Calculated properties

hexagonal SrNiSb in P-6m2 (wavelength: 633, thickness: 10) was studied in r2SCAN, for the best-conducting or the mean polarisation, where its energy of the lowest plasmon for the best-conducting or the mean polarisation equals 12.38 eV and its photon energy at which transitions between bands give an ε2 of 1 for the best-conducting or the mean polarisation equals 0.46 eV.
tetragonal germania (GeO₂) in I-42d was studied in r²SCAN, where its electronic permittivity equals 2.62, its lowest optical vibration equals 151 cm⁻¹, its highest vibration at Γ, with the longitudinal shift equals 956 cm⁻¹ and its width of negative permittivity between 770 and 1250 cm⁻¹ equals 85 cm⁻¹. Measurements on GeO2 (P42/mnm) find an electronic permittivity of 4.1 (in the basal plane).
Within GGA-PBEsol, cubic Pb₄TeS₃ in Pm-3m is found to have a bulk modulus of 56 GPa.
Within r2SCAN+rVV10, Bi2Te3-type indium(III) telluride is found to have a density of 6.57 g/cm³, an energy above competing phases of 43 meV/atom, a cohesive energy of 2.93 eV/atom and a states at Fermi level of 0.22 per eV per atom. Measurements on In2Te3 (F-43m) find a density of 5.75 g/cm³ and a cohesive energy of 2.72 eV per atom (heats of formation).
monoclinic TlC₂O₂ in C2/m was studied in r²SCAN, where its magnetic moment equals 0.00 μB/atom.
triclinic Sr₄Re₇O₂₈Cl in P1 was studied in r²SCAN, where its electronic permittivity equals 2.59, its lowest optical vibration at Γ equals 20 cm⁻¹ and its highest vibration at Γ, with the longitudinal shift equals 1033 cm⁻¹.
Within phonons alone in PBEsol, at 300 K, hexagonal Ba₂Cu₂I in P-6m2 is found to have a mean free path of electrons at 300 K of 4.5 nm.
orthorhombic B₂NP in Amm2 was studied in PBE+D3(BJ), where its lowest optical phonon at the zone centre (negative if imaginary) equals 375.2 cm⁻¹.
rhombohedral Ti₂Si₃C₅ in R3m (+1.5% biaxial strain in the (0001) plane) was studied in GGA-PBE (remark: doubtful), where its hole mass (harmonic mean over directions) equals 0.736 m_e.
face-centered cubic rhenium was studied in GGA-PBEsol, where its density equals 21.18 g/cm³, its mean distance to the nearest neighbour equals 2.743 Å, its lattice constant a equals 3.880 Å and its mean distance from the Re site to its 12 nearest neighbours equals 2.743 Å. As measured, Re (hex, P63/mmc) has a density of 21 g/cm³.
CLYC (CLYC) (-1% uniaxial strain along [110]) was studied in r²SCAN, where its static dielectric constant equals 9.4.
Within PBE+D3(BJ), a two-dimensional crystal of monoclinic In₆Se₃Te₂S in Cm (2 layers) is found to have a cleavage energy of 0.31 J/m2.